DFT results

Measurements on Mn3O4 (I41/amd) find an ordered moment of 3.17 μB (hausmannite, for Mn, 29 K, octahedral B' site). AM05 gives α-manganese(II,III) oxide a spin moment per Mn atom of 3.65 μB. When TbMnO3 (Pnma) is measured, the ordered moment is 3.9 μB (single crystal, for Mn, 15 K, neutron diffraction). PBE gives TbMnO3 (Pnma) (remark: 4f moments left out) a spin moment per Mn atom of 3.02 μB. In the lab, MnNiSb (F-43m) shows an ordered moment of 3.85 μB (for Mn, XMCD sum rules) and an ordered moment of 0.19 μB (for Ni, 15 K, polarized neutron scattering). LDA predicts that C1b MnNiSb has a spin moment per Mn atom of 3.42 μB and a spin moment per Ni atom of 0.36 μB.